According to HSE06+D3, NiTe7O15 [P1] has a calculated minimum vertical gap between the valence and conduction bands of 2.30 eV, a volumetric mass density of 5.72 g/cm^3 and an E_compound − E_competing phases of 92 meV per atom.
At the GW (G₀W₀@r2SCAN) level, MgP4 [P21/c, no. 14] shows a calculated minimum vertical gap between the valence and conduction bands of 1.51 eV, a Z_VBM of 0.76 and a renormalisation factor Z at the conduction-band minimum of 0.78.
According to HSE06, KBaCrO4 [Pnma, no. 62] has a calculated minimum vertical gap between the valence and conduction bands of 2.13 eV.
According to HSE06, C14H11ClN2OS [P-1, no. 2] has a calculated minimum vertical gap between the valence and conduction bands of 3.41 eV and a calculated E_g (with SOC) of 3.38 eV.
At the an optimally tuned hybrid with spin-orbit coupling level, trigonal Cs3Sb2Cl9 [P321, no. 150] (r2SCAN+rVV10 optimized structure) shows a calculated minimum vertical gap between the valence and conduction bands of 3.81 eV. Measurements on Cs3Sb2Cl9 (orthorhombic beta phase, Pnma) find an optical gap of 2.98 eV (UV-vis diffuse reflectance).
At the HSE06 level, SbP2O7 [Pna21, no. 33] shows a calculated minimum vertical gap between the valence and conduction bands of 4.00 eV, a calculated E_g (with SOC) of 3.98 eV and a calculated minimum direct band gap with spin-orbit coupling of 4.00 eV.
At the HSE06 level, Sb2AsS2 [C2/m, no. 12] shows a calculated minimum vertical gap between the valence and conduction bands of 0.88 eV.
According to HSE06+D3, rock-salt GaN [Fm-3m] has a calculated minimum vertical gap between the valence and conduction bands of 4.61 eV, a calculated E_g (with SOC) of 2.14 eV, a volumetric mass density of 7.66 g/cm^3 and an E_compound − E_competing phases of 407 meV per atom. Measurements on GaN (P63mc) find a band gap of 3.3 eV (0 K, direct). Measurements on GaN (wurtzite, P63mc) find a band gap of 3.4 eV (optical) and a density of 6.15 g/cm³ (300 K).
At the GW (G₀W₀@r2SCAN) level, BaZnOSe [Cmcm, no. 63] shows a calculated minimum vertical gap between the valence and conduction bands of 3.54 eV, a Z_VBM of 0.78, a renormalisation factor Z at the conduction-band minimum of 0.82, a calculated E_g (with SOC) of 3.50 eV and a calculated minimum direct band gap with spin-orbit coupling of 3.50 eV.
At the r2SCAN+rVV10 level, C14H13N3O6 [P21] shows a calculated minimum vertical gap between the valence and conduction bands of 2.20 eV.
At the r2SCAN+U level, Li4Ti5V3O16 [Cm] shows a calculated minimum vertical gap between the valence and conduction bands of 0.66 eV.
At the HSE06 level, CsHgF4 [C2/c, no. 15] shows a calculated minimum vertical gap between the valence and conduction bands of 2.36 eV and a calculated E_g (with SOC) of 2.30 eV.
According to HSE06, C14H10CuO4 [P21/c, no. 14] has a calculated minimum vertical gap between the valence and conduction bands of 3.06 eV.
At the HSE06 level, C14H12F2MgO6 [P21/c, no. 14] shows a calculated minimum vertical gap between the valence and conduction bands of 4.85 eV and a calculated E_g (with SOC) of 4.85 eV.
According to r2SCANh, Tl2Hg3Se4 [C2/c] has a calculated minimum vertical gap between the valence and conduction bands of 2.20 eV. Measurements on it find an optical gap of 1.57 eV (at an unstated temperature).
According to HSE06, KPrO2 [R-3m] (remark: 4f levels left out) has a calculated minimum vertical gap between the valence and conduction bands of 5.11 eV.